First-principles data

According to DFT-r2SCAN, KInS2 [R-3m, rhombohedral] has a density of 3.77 g/cm³ and an energy above competing phases of 35 meV/atom.

According to DFT-r2SCAN, ThIrSi [Pnma] has a net magnetic moment of 0.00 μB/atom.

According to DFT-r2SCAN, Mn2VN4 [Fd-3m, cubic] has a formation energy of -0.63 eV/atom.

According to DFT-PBEsol, rock-salt AgBr [Fm-3m] has a Poisson's ratio (Hill average) of 0.406, a longitudinal speed of sound in a polycrystal of 3.124 km/s, a transverse speed of sound in a polycrystal of 1.245 km/s and an elastic Debye temperature of 148.0 K. When it is measured, the Poisson's ratio is 0.399, the longitudinal speed of sound is 2.9 km/s and the Debye temperature is 144 K (298 K, calorimetric, room temperature fit).

According to Stillinger-Weber (force field), zinc-blende CdS [F-43m] (-0.75% biaxial strain in the (111) plane) has an energy relative to the unstrained cell of 1.223 meV/atom and a mean in-plane stress, positive in tension of -1.064 GPa.

At the PBEsol+DMFT at 600 K level, layered LiCrO2 [R-3m] (double counting: following, kelvin: 600) shows a magnetic ions' share of the states at the poorer edge of the gap by DMFT, taken as 0 if there is no gap or a wide band sets it of 80 % and a mean lasting moment of the Cr atoms by DMFT of 2.9 μB.

At the G0W0 with the Bethe-Salpeter equation (from r²SCAN) level, cubic CaHfF6 shows a theoretical optical gap by G0W0 and the Bethe-Salpeter equation of 9.60 eV, an energy of the lowest direct exciton by G0W0 and the Bethe-Salpeter equation of 9.60 eV and a theoretical binding energy of the exciton that the optical gap counts of 2.33 eV.

At the DFT-r2SCAN level, Au2PbP2 [Cmcm, orthorhombic] shows a shear modulus of 31 GPa and a Young's modulus of 83 GPa.

According to DFT-PBEsol, Li2AuIn [F-43m, cubic] has a bulk modulus of 64 GPa.

According to DFT-PBEsol, dolomite CaMgC2O6 (P = 8 GPa) has a change in volume of -7.122 %.

According to r²SCAN+U, KMnCl3 (potassium manganese chloride) [Pnma, orthorhombic] has a volume of 24.9 Å³/atom.

According to DFT-r2SCAN, AgMn(SeO3)2 [P21/c, monoclinic] has a density of 5.28 g/cm³, an energy above competing phases of 37 meV/atom and a cohesive energy of 3.86 eV/atom.

At the DFT-r2SCAN level, AgRuO3 [Pnma] shows a largest atomic moment of 1.25 μB, a magnetisation of 0.00 T, a size of the spin polarisation at Fermi level of 0.0 % and a lead of parallel spins over the best other order of -41 meV per magnetic atom.

According to DFT-r2SCAN, Zr3Nb2Ge3B [Cmcm] has a density of 7.53 g/cm³, an energy above competing phases of 114 meV/atom, a cohesive energy of 6.07 eV/atom and a states at Fermi level of 0.36 per eV per atom.

According to r²SCAN+rVV10, KLuSnO4 [Pmmn, orthorhombic] has a net magnetic moment of 0.00 μB/atom.

At the DFT-HSE06 level, K2RhInH6 [R3m, rhombohedral] shows a theoretical least direct gap of 2.45 eV, a density of 3.21 g/cm³ and an energy above competing phases of 127 meV/atom.

According to DFT-PBEsol, InAl2B3N6 [Cm, monoclinic] has a formation energy of -0.76 eV/atom.

According to r²SCAN+rVV10, Ag3I2Br [I4/mmm, tetragonal] has a density of 6.85 g/cm³, an energy above competing phases of 13 meV/atom and a cohesive energy of 2.63 eV/atom.

At the r²SCAN+rVV10 level, Na2Cu2S2Br [R-3m] shows a net magnetic moment of 0.00 μB/atom.

At the r²SCAN+rVV10+SOC level, TiBiI [P3m1, trigonal] (P = 1 GPa) shows a volume of 27.5 Å³/atom.

At the HSE06@PBE level, GaAl2P2N [Cm, monoclinic] shows a theoretical band gap of 1.20 eV.

According to DFT-HSE06, HgIF [P-6m2] has a volume of 27.7 Å³/atom.

According to DFT-r2SCAN, YPtGe [Pnma] has a density of 10.19 g/cm³, an energy above competing phases of -82 meV/atom, a cohesive energy of 5.79 eV/atom and a states at Fermi level of 0.39 per eV per atom.

At the PBE+D3(BJ) level, LaIn3 [Pm-3m] (+1.5% uniaxial strain along [110]) shows a volume of 26.6 Å³/atom.

According to PBE+D3, the (100) surface of SnSiO4 [P-421m] (11.3 Å film) has a theoretical smallest direct gap of 1.775 eV.

At the DFT-r2SCAN level, WRu8Pt [Amm2, orthorhombic] shows a volume of 13.9 Å³/atom.

According to DFT-PBEsol, cubic gallium(III) phosphide has a volume of 20.1 Å³/atom. When it is measured, the volume is 20.24 Å³/atom (diffraction).

According to DFT-r2SCAN, TiCuSn [P63mc, hexagonal] has a bulk modulus of 108 GPa.

At the r²SCAN+rVV10 level, YGaI [P-3m1] shows a density of 5.53 g/cm³, an energy above competing phases of -72 meV/atom, a cohesive energy of 4.17 eV/atom and a states at Fermi level of 0.21 per eV per atom.

At the DFT-r2SCAN level, SrCd2Ga2 [I4/mmm, tetragonal] shows a formation energy of -0.41 eV/atom.

At the DFT (LDA) level, ZnCdTe2 [P-4m2, tetragonal] shows a lowest optical phonon at the zone centre (negative if imaginary) of 44.56 cm⁻¹.

According to DFT-r2SCAN, U2BeSi [Pmn21, orthorhombic] has a net magnetic moment of 0.00 μB/atom.